DFT results

hexagonal ZrGa2 (P6/mmm, no. 191) by DFT (LDA) => average volume per atom 17 Å³/atom; vs lab value: ZrGa2 (Cmmm): volume = 17.69 Å³/atom (diffraction)
orthorhombic Be2Cd3STe4 (Imm2, no. 44), under 4 GPa by DFT (r2SCAN) => average volume per atom 26 Å³/atom
tetragonal BaCoIrGe2 (I-4m2, no. 119) by DFT (r2SCAN) => average volume per atom 21 Å³/atom
cubic Tl2Ni2O7 (Fd-3m, no. 227) by DFT (r2SCAN) => average volume per atom 11 Å³/atom
monoclinic WPO5F (P21/c, no. 14) by HSE06+D3 => average volume per atom 13 Å³/atom
SrCu2Ge2 (I4/mmm) by DFT (r2SCAN) => average volume per atom 18 Å³/atom
tetragonal Co2B (I4/mcm, no. 140), under 8 GPa by DFT (r2SCAN) => average volume per atom 8 Å³/atom; vs lab value: Co2B (I4/mcm) at ambient pressure: volume = 8.85 Å³/atom (diffraction)
W17O47 (P2/m) by r2SCANh => average volume per atom 13 Å³/atom; vs lab value: volume = 13.41 Å³/atom (diffraction)
TaBr4Cl (P-1) by hybrid DFT (HSE06) => average volume per atom 40 Å³/atom
rhombohedral In2S3 (R-3m, no. 166) by HSE06+D3 => average volume per atom 24 Å³/atom; vs lab value: In2S3 (R-3c): volume = 21.83 Å³/atom (diffraction)
tetragonal ordered Cs1.5Rb0.5S (P-4m2, no. 115), under 0.5 GPa by r2SCAN+D3(BJ)-ATM => average volume per atom 42 Å³/atom
HfTa5Mn6 (Cmmm) by DFT (r2SCAN) => average volume per atom 14 Å³/atom
K2HfTeO6 (Fm-3m) by DFT (PBEsol) => average volume per atom 13 Å³/atom
tetragonal Hf2FePtSb2 (I-42d, no. 122), +2.4% biaxial strain parallel to (001) by DFT (PBEsol) => average volume per atom 20 Å³/atom
NiSn(BO3)2 (R-3) by DFT (r2SCAN) => average volume per atom 9 Å³/atom
rhombohedral Pb2Cd2SnSe5 (R3m, no. 160), R3m-ordered, unlike-pair fraction 25% by DFT (PBEsol) => average volume per atom 25 Å³/atom
hexagonal close-packed Pt by BEEF-vdW => average volume per atom 16 Å³/atom; vs lab value: Pt (Fm-3m): volume = 15.09 Å³/atom (diffraction)
chalcopyrite CdGeP2 (I-42d, no. 122) by hybrid DFT (HSE06) => average volume per atom 22 Å³/atom; vs lab value: volume = 22.15 Å³/atom (diffraction)
cubic Ru8Si7As (Pm-3m, no. 221) by DFT (r2SCAN) => average volume per atom 13 Å³/atom
tetragonal LiLa2AuO2Te2 (P-4m2, no. 115) by DFT (PBEsol) => average volume per atom 21 Å³/atom
monoclinic C13H14F3NO3 (P21, no. 4) by r2SCAN+rVV10 => average volume per atom 9 Å³/atom
tetragonal KCo2S2 (I4/mmm, no. 139) by DFT (r2SCAN) => average volume per atom 18 Å³/atom
EuF3 (Pnma) by DFT (PBE) => average volume per atom 13 Å³/atom; vs lab value: volume = 12.74 Å³/atom (diffraction)
PdGa8 (I4/mmm) by DFT (r2SCAN) => average volume per atom 18 Å³/atom